DFT results

Q: What does r2SCAN+rVV10+SOC give for SrLa2P (11-20) [R3m] (8.1 Å film)?
A: The WF is 2.69 eV.

Task: estimate the DFT (PBEsol) result for monoclinic Ga2Se3 (remark: doubtful).
Answer: ε_∞ (isotropic average) 8.522 and orientationally averaged refractive index in the long-wavelength limit 2.919
When Ga2Se3 (F-43m) is measured, the refractive index is 2.7 (Wemple-DiDomenico fit to the index from reflectance below the gap). When Ga2Se3 (phase not stated) is measured, the electronic permittivity is 8.9.

Task: estimate the r2SCAN meta-GGA result for BaZrWO6 [P-31c].
Answer: magnitude of C_Q(O) 1.16 MHz and highest O NQR frequency 0.331 MHz

Task: estimate the PBE+D3 result for C15 LuRh2 [Fd-3m].
Answer: magnetic moment per atom 0.00 Bohr magnetons per atom

Task: estimate the r2SCAN meta-GGA result for Li2Ga3VO8 [P1].
Answer: occupation n_2p per O atom 4.9 and O 2p-band center vs. VBM (occupied states) -2.16 eV

Q: What does r2SCAN+U give for Mg3Ni5O8 [R-3m] (at 300 K)?
A: The lattice contribution to the thermal conductivity parallel to a is 22 W/mK, the κ_L along b is 22 W/mK and the c-axis phonon thermal conductivity k_ph is 22 W/mK.

Q: What does r2SCAN meta-GGA give for C40 VGe2?
A: The average Bader volume of V is 10.7 Å3 and the average Bader volume of Ge is 16.3 Å3.

Q: What does r2SCAN shifted to the HSE06 gap give for YMoN3 [P2_1/m]?
A: The theoretical optical absorption onset relative to E_g is 0.13 eV, the photon energy hν at the 10 per micron onset of direct absorption is 2.74 eV, the absorption coefficient at 589 nm from direct transitions is 0.00 per μm and the ideal solar cell efficiency η (thickness L = 0.5 μm, direct absorption) is 14.0 %.

Task: estimate the r2SCAN meta-GGA result for TlSc(SeO4)2 [C2/m].
Answer: occupation n_4p per Se atom 1.4, Se 4p-band center vs. VBM (occupied states) -5.48 eV, occupation n_2p per O atom 4.9 and O 2p-band center vs. VBM (occupied states) -2.30 eV

Task: estimate the r2SCAN with spin–orbit coupling result for Sr2CuZnO2Se2 [P3m1].
Answer: local orbital moment on Cu for spin quantisation along the c axis 0.016 μ_B and Cu orbital moment for magnetization along the a axis 0.042 μ_B

Q: What does r2SCAN meta-GGA give for BaNb2N4 [Cc]?
A: The ratio of bulk modulus to shear modulus is 2.08, the v_l is 3.54 km/s, the shear sound velocity is 1.92 km/s, the Debye-averaged speed of sound is 2.14 km/s, the Debye temperature is 238 K and the κ_min is 0.57 W/mK.

Q: What does r2SCAN+U give for CaCrO(PO4) [C2/c]?
A: The bulk modulus B is 128 GPa.

Q: What does DFT (PBEsol) give for NaRa2O6Cl [Fm-3m] (remark: without LO-TO splitting)?
A: The highest-frequency Γ mode without LO–TO splitting is 619 cm^-1.

Task: estimate the vdW-DF3-opt1 result for CsSnFBr2 [P21/m] (remark: doubtful: it includes the strain energy of another functional's geometry).
Answer: E_f -1.90 eV atom⁻¹

Q: What does r2SCAN meta-GGA give for VFeNiGa [F-43m]?
A: The occupation n_3d per V atom is 3.9, the centre of gravity of the occupied V 3d states with respect to the Fermi energy is -2.31 eV, the occupation n_3d per Fe atom is 6.9, the centre of gravity of the occupied Fe 3d states with respect to the Fermi energy is -2.29 eV, the occupation n_3d per Ni atom is 8.8 and the centre of gravity of the occupied Ni 3d states with respect to the Fermi energy is -2.52 eV.

Q: What does r2SCAN+U give for Ni2MnO2(BO3) [Pbam]?
A: The manganese electric field gradient (V_zz) is -5.53 ×10²¹ V/m², the manganese electric field gradient (EFG) asymmetry parameter is 0.92, the magnitude of C_Q(Mn) is 44.1 MHz, the highest Mn NQR frequency is 11.8 MHz, the boron electric field gradient (V_zz) is 2.75 ×10²¹ V/m² and the boron electric field gradient (EFG) asymmetry parameter is 0.02.